First-principles data

Compound	Space group	Case	Theory	Result	expt.
BeRh2O4	Fd-3m	temperature: 300	Boltzmann equation in r²SCAN	Tr(κL)/3 at 300 K from DFT (r2SCAN) and the Boltzmann transport equation 33.95 W m⁻¹ K⁻¹; lattice thermal conductivity along the least conductive direction at 300 K (r2SCAN) 33.90 W m⁻¹ K⁻¹; ratio of κL in the most conductive direction to that in the least conductive at 300 K (Boltzmann transport, r²SCAN) 1.00; average phonon linewidth-to-frequency ratio at 300 K from the Boltzmann transport equation with r2SCAN 0.6 %; wave-like tunneling fraction of the lattice thermal conductivity at 300 K from the Boltzmann transport equation with r2SCAN 2 %	-
PtTe	R-3m	sheet, 1 layer	r²SCAN+rVV10	cleavage energy Ecl 0.7 J m-2	-
RbBePO4 (rubidium beryllium phosphate)	P63	-	r²SCAN+rVV10	shear modulus μ 53 GPa; elastic modulus 133 GPa	-
Ti5CuSb2	I4/mcm	-	r²SCAN+rVV10	net transport spin polarization along the majority-spin direction 0.0 %; root mean square Fermi velocity 2.11 10⁵ m/s; lowest intraband plasma frequency over all polarization directions 1.97 eV; ρλ figure of merit 19.6 10⁻¹⁶ Ω m²; best-axis ρλ product 12.9 10⁻¹⁶ Ω m²; resistivity–mean free path product along the least favorable axis 26.4 10⁻¹⁶ Ω m²	-
D022 hafnium trialuminide	-	-	PBE	magnetic moment 0.0 Bohr magnetons per atom	-
ilmenite magnesium titanium trioxide	-	-	a symmetry test for piezoelectricity	magnitude of d33 along [001] 0.0 pC/N; largest squared coupling factor of the longitudinal thickness mode 0.0 %; d33,max 0.0 pC/N; maximum longitudinal piezoelectric stress coefficient 0.00 C m⁻²; largest thin-film transverse piezoelectric coefficient e31,f 0.00 C m⁻²; highest longitudinal piezoelectric g constant 0 mV m/N	-
Fe2AsF3	I-4m2	-	r²SCAN+U	largest atomic magnetic moment 3.60 Bohr magnetons; Js 0.00 T; lowest energy among non-FM spin configurations, referenced to FM -270 meV per magnetic atom	-
NaBeAs	I41md	spin-unpolarized	r2SCAN	calculated band-gap energy 0.0 eV	-
Ti5In3Ga	P63/mcm	-	PBE	largest atomic magnetic moment 0.40 Bohr magnetons; Js 0.00 T; abs(P(EF)) 0.0 %; lowest energy among non-FM spin configurations, referenced to FM -9 meV per magnetic atom	-
ZrTi2N3	P-3m1	(10-10) face, 8.0 Å thin film	BLYP	calculated band-gap energy 0.0 eV	-
Ca3GaN3	Imm2	-	HSE06	calculated band-gap energy 1.9 eV	-
Mo (molybdenum)	-	-	EAM (force field)	cell volume per atom 16 Å³ per atom	volume = 15.59 Å³/atom (diffraction)
δ-AuSn	P63/mmc	-	PBE	cell volume per atom 24 Å³ per atom	volume = 22.35 Å³/atom (diffraction)
MgMoPt	F-43m	wavelength: 633, thickness: 10	PBE, from the optical spectrum	ħω_p (Drude) 3.49 eV	-
Lu2TcAl	Fm-3m	-	r²SCAN+rVV10	calculated band-gap energy 0.0 eV	-
NaYbS2	R-3m	-	r2SCAN	cell volume per atom 22 Å³ per atom	volume = 21.68 Å³/atom (293 K, diffraction)
CaLa2S4	I-42d	-	r2SCAN	magnetic moment 0.0 Bohr magnetons per atom	-
Ni3Ir5Al3Si5	P1	-	r2SCAN	mass density 11.00 g/cc; cohesive energy of the solid 5.93 eV atom⁻¹; density of states at the Fermi level 0.07 per eV per atom	-
ZrTiAs2	P63mc	-	r2SCAN	magnetic moment 0.0 Bohr magnetons per atom	-
antiperovskite K3BrO	-	-	PBEsol	minimum optical phonon frequency ω_min at the Γ point (imaginary modes negative) 50.36 cm⁻¹	-
cubic trisodium antimonide	-	-	PBE+D3(BJ)	calculated band-gap energy 0.6 eV	Na3Sb (hexagonal, P63/mmc): band gap = 1.1 eV (n-type photocathode)
U2Fe2Sn	P4/mbm	no spin	r2SCAN	mass density 13.45 g/cc; cohesive energy of the solid 4.60 eV atom⁻¹; density of states at the Fermi level 0.355 per eV per atom	-
ZrIn2	Cmmm	-	r2SCAN	cell volume per atom 22 Å³ per atom	-
AgHgF7	C2/c	-	PBE	cell volume per atom 21 Å³ per atom	-
Li2NpS3	Cmmm	-	time-dependent LDA	energy of the dominant peak in the electron energy-loss spectrum from time-dependent DFT 17.2 eV	-
Hf4MoAs3	I4/mcm	-	r2SCAN	shear modulus μ 55 GPa; elastic modulus 147 GPa	-
L12 TiPd3	-	uniaxial strain ε = -1.6% along [001]	SevenNet-0 (machine-learned potential)	strain energy 1.195 meV/atom; axial stress under uniaxial loading (tensile positive) -1.552 GPa	-
ScPd3Ag	Cmmm	-	r2SCAN	cell volume per atom 16 Å³ per atom	-
α-cobalt metal	-	-	PBE	mass density 9.01 g/cc; energy above the lowest-energy combination of other phases 0 meV/atom; cohesive energy of the solid 5.02 eV atom⁻¹; density of states at the Fermi level 0.86 per eV per atom	density = 8.9 g/cm³ (hexagonal, 298 K), cohesive energy = 4.4 eV per atom (298 K)
Sn2GeSi	P-4m2	-	SevenNet-l3i5 (machine-learned potential)	second-order elastic constant C44 25.81 GPa; VRH Poisson's ratio 0.319; hardness (Vickers, empirical estimate) 3.452 GPa; longitudinal sound speed in the polycrystalline material 4.141 km/s; transverse elastic wave velocity in the polycrystal 2.136 km/s; Debye temperature from elastic constants 234.4 K	-
ZrGeO4 (zirconium orthogermanate)	Cmmm	(010) face, 6.7 Å thin film	PBE	E_vac − E_CBM 5.8 eV	-
tetragonal tin(II) oxide	-	atomically thin sheet, 1 monolayer	LDA	cleavage energy Ecl 0.6 J m-2	-